Simulation summary

α-UO3 (P-3m1, trigonal)
functional: HSE06
theoretical band gap: 3.09 eV
observed: UO3 (P-3m1): band gap 2.26 eV (film, UV-vis spectroscopy)

Sr2Zn2GeSn (P-6m2), on the lattice of Ba2Zn2GeSn
functional: HSE06
theoretical band gap: 0.00 eV

PbGeI3 (P-3m1, trigonal)
functional: HSE06 with spin-orbit coupling
theoretical band gap: 0.31 eV

Ba3La2Ge2Te4 (R3m, rhombohedral)
functional: r²SCAN+rVV10
theoretical band gap: 0.00 eV

CsIO4 (Pnma)
functional: r²SCAN
theoretical band gap: 3.36 eV

KNaMnH6 (F-43m, cubic)
functional: TASK
theoretical band gap: 4.02 eV

In5AsSb4 (R3m)
functional: r²SCAN+rVV10
theoretical band gap: 0.00 eV

Fe4As4TeSe3 (P1, triclinic)
functional: r²SCAN
theoretical band gap: 0.91 eV

BiNbO4 (C2/c, monoclinic)
functional: LC-ωPBE
theoretical band gap: 8.85 eV
observed: BiNbO4 (phase not stated): band gap 3.5 eV

As4Se3 (R-3m, rhombohedral), pressure: 4.5 GPa
functional: r²SCAN
theoretical band gap: 0.00 eV

delafossite CuInO2 (R-3m), +1% uniaxial strain along [0001]
functional: HSE06
theoretical band gap: 1.62 eV

BaSiP2O8 (C2/m, monoclinic), pressure: 3 GPa
functional: evGW@r²SCAN
theoretical band gap: 8.98 eV

Ta2Ti2CN (P-3m1, trigonal)
functional: r²SCAN+SOC
theoretical band gap: 0.00 eV

Ca2CuWO6 (C2/m, monoclinic)
functional: PBEsol
theoretical band gap: 0.00 eV

CsRbSrSe2O8 (R3m, rhombohedral)
functional: r²SCAN0+SOC
theoretical band gap: 7.56 eV

Rb2Zn3F8 (R-3m)
functional: r²SCAN+rVV10
theoretical band gap: 4.76 eV

Y4Co2NiGa (Pmm2)
functional: PBEsol+DMFT
theoretical band gap: 0.00 eV

HI2 (C2/m)
functional: HSE06
theoretical band gap: 0.00 eV

In2GaAlP4 (R3m), on the lattice of In2GaAlAs4
functional: AK13
theoretical band gap: 1.36 eV
observed: unstrained Al0.25Ga0.25In0.5P (alloy, F-43m): band gap 2.25 eV (disordered alloy, at direct-indirect crossover composition)

V5Se8 (C2/m, monoclinic)
functional: HSE06
theoretical band gap: 0.14 eV

TlCuTeSe3 (Cmcm, orthorhombic)
functional: HSE06
theoretical band gap: 0.00 eV

Rb2CoH5 (P4/mmm, tetragonal)
functional: HSE06
theoretical band gap: 3.12 eV

La6PtIn3 (Pnnm, orthorhombic)
functional: r²SCAN
theoretical band gap: 0.00 eV

Ba3Ti2O7 (Imm2, orthorhombic), biaxially strained by -1% in the (010) plane
functional: HSE06
theoretical band gap: 3.48 eV